PET-OMAD-S (machine-learned potential) run on In₂AsSb [P3m1, trigonal] finished: lowest optical phonon at the zone centre (negative if imaginary) = 35.07 cm⁻¹, mean linear thermal expansion coefficient at 300 K = 4.331 10⁻⁶/K, thermal expansion coefficient across the c axis at 300 K = 9.588 10⁻⁶/K, thermal expansion coefficient along the c axis at 300 K = -6.181 10⁻⁶/K, mean Grüneisen parameter at 300 K = 0.464, heat capacity at constant pressure at 300 K = 96.32 J/(mol K)
PBEsol+DMFT run on AuCu₂GaS₄ [C2, monoclinic] (remark: doubtful: differences from other cells or methods may come from unequal k-meshes, smearings or other settings) finished: electronic heat capacity coefficient γ = 15.184 mJ/(mol K²)
r2SCAN run on Sc₄GeAsSe₂ [P2/m, monoclinic] finished: energy above hull = 0.0 meV/atom, cohesive energy = 5.10 eV/atom, states at Fermi level = 0.25 per eV per atom, unenhanced Sommerfeld coefficient = 4.72 mJ/(mol K²), density = 4.87 g/cm³
PBEsol+DMFT run on LaNi [C2/m] finished: electronic heat capacity coefficient γ = 6.492 mJ/(mol K²) [measured: LaNi (Cmcm): Sommerfeld coefficient = 5 mJ/(mol K²)]
PBEsol+DMFT run on RuPt₂Al₄ [R3̄m, rhombohedral], uniaxial strain ∥ [0001]: -2% finished: electronic heat capacity coefficient γ = 4.753 mJ/(mol K²)
PBEsol+DMFT run on PdRhCo₃ [Cmmm, orthorhombic] finished: electronic heat capacity coefficient γ = 81.05 mJ/(mol K²)
PBEsol+DMFT run on Co₇Ni₂Cu [P3m1, trigonal], at 12 GPa finished: electronic heat capacity coefficient γ = 115.1 mJ/(mol K²)
r2SCAN run on MnFe₄B₂P [I4/mcm, tetragonal] finished: energy above hull = 38 meV/atom, cohesive energy = 5.03 eV/atom, states at Fermi level = 0.58 per eV per atom, unenhanced Sommerfeld coefficient = 10.88 mJ/(mol K²), density = 7.05 g/cm³
PBEsol, harmonic run on ScBr [R3̄m, rhombohedral] finished: ratio of the lowest phonon gap's upper edge to its lower (1 if there is no gap) by PBEsol = 1.16, zero-point energy by PBEsol = 27.4 meV per atom, vibrational entropy at 298 K by PBEsol = 73.0 J/(mol K)
r2SCAN run on Hf₂Ta₃Si₄ [P2₁/c, monoclinic] finished: energy above hull = 0.0 meV/atom, cohesive energy = 6.94 eV/atom, states at Fermi level = 0.29 per eV per atom, unenhanced Sommerfeld coefficient = 6.30 mJ/(mol K²), density = 11.5 g/cm³, formation energy with spin-orbit coupling = -0.808 eV/atom
PBEsol+DMFT run on Rh2CuAl [P4/mmm] finished: electronic heat capacity coefficient γ = 12.684 mJ/(mol K²)
r2SCAN run on ScZr₂AuN [P4/mmm, tetragonal] finished: energy above hull = 42 meV/atom, cohesive energy = 5.89 eV/atom, states at Fermi level = 0.31 per eV per atom, unenhanced Sommerfeld coefficient = 3.70 mJ/(mol K²), density = 8.44 g/cm³, formation energy with spin-orbit coupling = -1.189 eV/atom
r2SCAN run on V₄Mo₅Cr [P4/mmm, tetragonal] finished: energy above hull = 44 meV/atom, cohesive energy = 5.11 eV/atom, states at Fermi level = 0.55 per eV per atom, unenhanced Sommerfeld coefficient = 12.9 mJ/(mol K²), density = 8.64 g/cm³
r2SCAN run on Rh₂ZnSi [Fm3̄m, cubic] finished: energy above hull = 38 meV/atom, cohesive energy = 4.95 eV/atom, states at Fermi level = 0.32 per eV per atom, unenhanced Sommerfeld coefficient = 3.08 mJ/(mol K²), density = 9.71 g/cm³
r2SCAN+rVV10 run on Bi₂SnTe₄ [R3̄m, rhombohedral] finished: isochoric heat capacity (50 K) = 112.0 J/(mol K), isochoric heat capacity (100 K) = 154.0 J/(mol K), isochoric heat capacity (200 K) = 169.4 J/(mol K), isochoric heat capacity (298 K) = 172.2 J/(mol K), isochoric heat capacity (600 K) = 174.3 J/(mol K), isochoric heat capacity (1000 K) = 174.3 J/(mol K)
r2SCAN run on La₂TaPt₄Ge₃ [P4̄m2, tetragonal] finished: energy above hull = 73 meV/atom, cohesive energy = 5.97 eV/atom, states at Fermi level = 0.70 per eV per atom, unenhanced Sommerfeld coefficient = 16.5 mJ/(mol K²), density = 12.21 g/cm³, formation energy with spin-orbit coupling = -0.941 eV/atom
r2SCAN+rVV10 run on Ba6Pt2Br3Cl [C2/m] finished: energy above hull = 33 meV/atom, cohesive energy = 4.26 eV/atom, states at Fermi level = 0.43 per eV per atom, unenhanced Sommerfeld coefficient = 12.2 mJ/(mol K²), density = 5.79 g/cm³, formation energy with spin-orbit coupling = -1.631 eV/atom
r2SCAN+rVV10 run on CdSnAsP [R3m, rhombohedral] finished: isochoric heat capacity (50 K) = 36.4 J/(mol K), isochoric heat capacity (100 K) = 63.2 J/(mol K), isochoric heat capacity (200 K) = 86.0 J/(mol K), isochoric heat capacity (298 K) = 92.8 J/(mol K), isochoric heat capacity (600 K) = 98.0 J/(mol K), isochoric heat capacity (1000 K) = 99.2 J/(mol K)
r2SCAN+rVV10 run on PbSnTe₂ [R3m, rhombohedral] finished: volume at 300 K = 34.53 Å³/atom, density at 300 K = 6.99 g/cm³, static bulk modulus = 28 GPa, bulk modulus at 0 K = 28 GPa, bulk modulus at 300 K = 27 GPa, heat capacity at constant pressure at 300 K = 99.2 J/(mol K)
r2SCAN run on Hf3Ti2Zn3 [Immm] finished: energy above hull = 42 meV/atom, cohesive energy = 4.28 eV/atom, states at Fermi level = 0.51 per eV per atom, unenhanced Sommerfeld coefficient = 9.60 mJ/(mol K²), density = 9.68 g/cm³, formation energy with spin-orbit coupling = -0.173 eV/atom
r2SCAN run on La12SnGe5 [Immm] finished: energy above hull = 75 meV/atom, cohesive energy = 4.57 eV/atom, states at Fermi level = 0.69 per eV per atom, unenhanced Sommerfeld coefficient = 29.2 mJ/(mol K²), density = 6.35 g/cm³, formation energy with spin-orbit coupling = -0.695 eV/atom
r2SCAN run on coesite (SiO₂) finished: vibrational entropy (50 K) = 1.8 J/(mol K), vibrational entropy (100 K) = 8.4 J/(mol K), vibrational entropy (200 K) = 24.6 J/(mol K), vibrational entropy (298 K) = 39.6 J/(mol K), vibrational entropy (600 K) = 77.1 J/(mol K), vibrational entropy (1000 K) = 111.0 J/(mol K) [measured: standard entropy = 40.38 J/(mol K) (powder, 298.15 K, adiabatic calorimetry)]
r2SCAN+rVV10 run on C₁₄H₁₄MnN₂O₅S₂ [C2/c, monoclinic] finished: vibrational entropy (50 K) = 53 J/(mol K), vibrational entropy (100 K) = 144 J/(mol K), vibrational entropy (200 K) = 304 J/(mol K), vibrational entropy (298 K) = 437 J/(mol K), vibrational entropy (600 K) = 790 J/(mol K), vibrational entropy (1000 K) = 1144 J/(mol K)
PBEsol+DMFT run on YNiSiN, film, in (100) orientation,, ca. 7 Å thick, in the ordered crystal's own setting, outermost Ni sites occupied by Co finished: electronic heat capacity coefficient γ = 5.764 mJ/(mol K²)
PBEsol+DMFT run on Ir₅Ni [Pm, monoclinic], at 4 GPa finished: electronic heat capacity coefficient γ = 19.710 mJ/(mol K²)
r2SCAN+U run on V₂Si₄O₁₁ [P1̄, triclinic] finished: vibrational entropy (50 K) = 12 J/(mol K), vibrational entropy (100 K) = 51 J/(mol K), vibrational entropy (200 K) = 151 J/(mol K), vibrational entropy (298 K) = 245 J/(mol K), vibrational entropy (600 K) = 469 J/(mol K), vibrational entropy (1000 K) = 666 J/(mol K)
r2SCAN run on Ba₈Nb₇O₂₄ [P3m1, trigonal] finished: energy above hull = 32 meV/atom, cohesive energy = 6.46 eV/atom, states at Fermi level = 0.13 per eV per atom, unenhanced Sommerfeld coefficient = 11.7 mJ/(mol K²), density = 6.27 g/cm³
r2SCAN+rVV10 run on C₁₂H₁₆N₆Zn [Fddd, orthorhombic] finished: isochoric heat capacity (50 K) = 70 J/(mol K), isochoric heat capacity (100 K) = 154 J/(mol K), isochoric heat capacity (200 K) = 259 J/(mol K), isochoric heat capacity (298 K) = 343 J/(mol K), isochoric heat capacity (600 K) = 536 J/(mol K), isochoric heat capacity (1000 K) = 672 J/(mol K)
r2SCAN run on RhIrPt₆ [P4/mmm, tetragonal] finished: energy above hull = 51 meV/atom, cohesive energy = 5.79 eV/atom, states at Fermi level = 1.60 per eV per atom, unenhanced Sommerfeld coefficient = 30.24 mJ/(mol K²), density = 20.34 g/cm³, formation energy with spin-orbit coupling = 0.034 eV/atom
r2SCAN run on HP2-SiS₂ finished: isochoric heat capacity (50 K) = 13.2 J/(mol K), isochoric heat capacity (100 K) = 29.1 J/(mol K), isochoric heat capacity (200 K) = 50.1 J/(mol K), isochoric heat capacity (298 K) = 60.6 J/(mol K), isochoric heat capacity (600 K) = 70.5 J/(mol K), isochoric heat capacity (1000 K) = 73.2 J/(mol K) [measured: SiS2 (Ibam): heat capacity = 18.52 cal/(mol K) (298 K)]
PBEsol+DMFT run on Ta₂WVS₈ [Imm2, orthorhombic], at 1 GPa finished: electronic heat capacity coefficient γ = 18.64 mJ/(mol K²)
r2SCAN run on Y₄NiSe₃ [Cmmm, orthorhombic] finished: energy above hull = 45 meV/atom, cohesive energy = 5.20 eV/atom, states at Fermi level = 0.50 per eV per atom, unenhanced Sommerfeld coefficient = 9.44 mJ/(mol K²), density = 5.68 g/cm³